DFT results

Calculations on Ba6P2TeBr3 (space group C2/m, No. 12) with r2SCAN+rVV10 yield a DOS at E_F with SOC of 0.26 per eV per atom.
With r2SCAN, we obtain for ordered Ga0.7Al0.3 (space group C2/m, No. 12) a shortest Ga–Al bond length of 2.79 Å and a nearest-neighbour Ga–Ga distance of 2.80 Å.
With r2SCAN+rVV10, we obtain for HgInGaTe4 (space group I-4) a 16 component of the elastic stiffness tensor in Voigt notation of 0.8 GPa.
Calculations on high-pressure clinoenstatite (MgSiO3) (8 GPa) with rigid-ion Morse (force field) (remark: without LO-TO splitting) yield a highest optical phonon frequency at Γ of 972 1/cm. In the lab, MgSiO3 (R-3) at ambient pressure shows a highest zone-centre phonon of 802 cm⁻¹ (powder, 293 K, Raman spectroscopy).
Calculations on C4H8ErNO8 (space group P2_1, No. 4) with r2SCAN+rVV10 yield a 44 component of the elastic stiffness tensor in Voigt notation of 20.6 GPa, a 55 component of the elastic stiffness tensor in Voigt notation of 23.9 GPa, a 66 component of the elastic stiffness tensor in Voigt notation of 18.1 GPa, a 15 component of the elastic stiffness tensor in Voigt notation of 16.9 GPa, a 25 component of the elastic stiffness tensor in Voigt notation of 8.9 GPa and a 35 component of the elastic stiffness tensor in Voigt notation of 11.7 GPa.
With PBEsol, we obtain for CdGeAsSb (space group Cc, No. 9) a cell parameter a of 8.705 Å, a cell length b of 8.703 Å, a c of 7.244 Å, a D_calc of 5.693 g cm⁻³, an average nearest-neighbor distance ⟨d_NN⟩ of 2.546 Å and an interaxial angle β in the conventional cell of 125.8 °.
With r2SCAN, we obtain for FeSn2Ge (space group P-3m1, No. 164) a D_calc of 5.92 g cm⁻³, an energy relative to competing phases of 74 meV atom⁻¹, an energy of cohesion of 3.72 eV/atom and a DOS(E_F) of 0.34 per eV per atom.
Calculations on AmSe (space group Fm-3m, No. 225) with r2SCAN+rVV10 yield a volume magnetization μ_0M of 1.51 T and a spin polarization at E_F of 66 %.